First-principles data

B2 rubidium iodide by DFT (LDA) -> computed band gap 3.4 eV; vs experimental value: RbI (rocksalt, Fm-3m): band gap = 6.1 eV
Pb2ScLu3Te2 (R3m, #160) by DFT-r2SCAN -> formation energy -1.0 eV per atom